| Formula | Space group | Case | Functional | Remark | Mean atomic volume [Å³ per atom] | experiment |
|---|---|---|---|---|---|---|
| HfFe4Ge6 | I-42m, no. 121 | - | r2SCAN | - | 14.7 | - |
| Ba3Fe2PtO9 | C2/m, no. 12 | - | r2SCAN | - | 12.7 | - |
| Sc2TaOs3 | Cmmm, no. 65 | - | r2SCAN | - | 16.2 | - |
| cubic Laves phase YFe2 | - | - | vdW-DF3-opt2 | - | 15.4 | - |
| ordered Sr0.5Ca0.5AgAs0.5P0.5 | P-3m1, no. 164 | +3% isotropic strain within the (0001) plane | N12 | - | 22.5 | - |
| MgNbIr2 | P4/mmm, no. 123 | - | r2SCAN | - | 15.6 | - |
| CuInGaO4 | P2_1/m, no. 11 | - | r2SCAN | - | 11.5 | - |
| Sr3InO | Pm-3m | +2% biaxial strain in the (001) plane | PBEsol | - | 27.6 | - |
| HgTl2PbBr4 | C2/m, no. 12 | -0.75% isotropic strain within the (010) plane | PBEsol | - | 32.2 | - |
| Tl2Cu2Zr3S8 | C2/m | - | r2SCAN | - | 22.6 | - |
| La5Ni5Cu2 | C2/m, no. 12 | - | r2SCAN | - | 21.1 | - |
| Ac2UNpN6 | Fm-3m, no. 225 | - | r2SCAN | - | 15.8 | - |
| Zr2PON | Pmma, no. 51 | - | r2SCAN+rVV10 | - | 14.4 | - |
| Ti3Al2 | R-3m, no. 166 | - | r2SCAN | - | 16.5 | - |
| Zn3NiTe5 | Cmcm, no. 63 | - | r2SCAN+rVV10 | - | 28.1 | - |
| ErSeBr | Pmmn, no. 59 | - | rVV10 | not the ground state | 30.6 | - |
| MgTi5O11 | Pnma, no. 62 | - | r2SCAN | - | 11.6 | - |
| Ti2Ir2SiGe | Pmn21 | - | PBEsol | - | 14.6 | - |
| Ta12Al3C8 | P6_3/mcm, no. 193 | - | r2SCAN | - | 13.2 | - |
| Al2BiP | I-42d | - | r2SCAN+rVV10 | - | 25.4 | - |
| ordered Ir3Si0.5Ge0.5 | I-42m, no. 121 | uniaxial [001] strain of +2.25% | r2SCAN+SOC | - | 14.1 | - |
| FeNiSn | F-43m, no. 216 | - | r2SCAN | - | 16.5 | - |
| ordered Sn0.5Si2.5As4 | Pm, no. 6 | - | r2SCAN+SOC | - | 24.0 | - |
| Tl2PdAs4Se8 | P-1, no. 2 | - | r2SCAN+rVV10 | - | 26.7 | - |
| Pd6BiTe2 | I4mm, no. 107 | - | HSE06 | - | 19.6 | - |
| Rb3Mn2Cl8 | C2/m, no. 12 | - | r2SCAN+U+rVV10 | - | 29.7 | - |
| rock salt CuBr | - | - | r2SCAN | - | 19.2 | CuBr (F-43m): volume = 23.03 Å³/atom (diffraction) |
| MgBiF6 | C2/m, no. 12 | - | rev-vdW-DF2 | - | 14.1 | - |
| ZrPt2S2Se4 | P3m1, no. 156 | - | vdW-DF2 | - | 24.9 | - |
| NbCo2CdP3 | Pm | - | r2SCAN+rVV10 | - | 14.9 | - |
| Rh2In3Sn | Fmm2, no. 42 | - | r2SCAN | - | 19.8 | - |
| MgPd4Zn2Ga | P4/mmm, no. 123 | - | PBEsol | doubtful: it relaxed to a cell whose proportions differ from the given one's by over 8% | 14.2 | - |